formula, symmetry, case, method, bulk modulus B [GPa], observed
NdSCl, P2₁/c, -, r²SCAN+rVV10, 49, -
Cu2ZnSnTe2Se2, Fmm2, -, r²SCAN+rVV10, 60, -
Ti-Rh-Pt-Al compound Ti₂RhPtAl₂, P6̄m2, -, SevenNet-l3i5 (machine-learned potential), 178, -
Li4TaO4, I4/m, -, r²SCAN, 83, -
Zn-Au compound ZnAu, P4/mmm, using the TaAu cell parameters, PET-OMat-S (machine-learned potential), 72, "unstrained ZnAu (Pm-3m): bulk modulus = 138.4 GPa (single crystal, from measured elastic constants)"
CsScSe₂ (cesium scandium selenide), C2/c, -, PBEsol, 15, -
Ta-Co-Rh compound TaCo₂Rh, P4/mmm, -, r²SCAN, 226, -
Ca6Se5, C2/m, -, PBEsol, 44, -
SrCaRu4P4, Cmmm, -, LDA, 109, -
Ca2CuO3, Immm, -, r²SCANh, 128, -
Fe-Al-Ga compound FeAlGa, Fdd2, -, PBEsol, 159, -
MoWAg2CuAl3, Pm, 2 + 2 superlattice, PET-MAD-S 1.6 (machine-learned potential), 159, -
Cu9O8(O2), P-1, -, r²SCAN+U+rVV10, 123, -
Ni₇Si₃ (nickel silicide), C2/m, -, r²SCAN+rVV10, 224, -
CdGeN₂, I4̄2d, -, PBEsol, 163, -
BiIn₄Ag₂SbS₄, C222, -, PBEsol, 52, -